First-principles data

Compound	Symmetry	Case	experiment	Theory	Remark	Calculated maximum gap around the Fermi energy [eV]
Nb2Cu3O8	P-1	point defect Sc_Cu (site 2 of 2), 16.7% Sc-doped	Nb2Cu3O8 (P-1): band gap = 2.5 eV (film, 145 nm, 295 K, UV-vis absorption edge)	DFT-HSE06	not the ground state; doubtful	1.946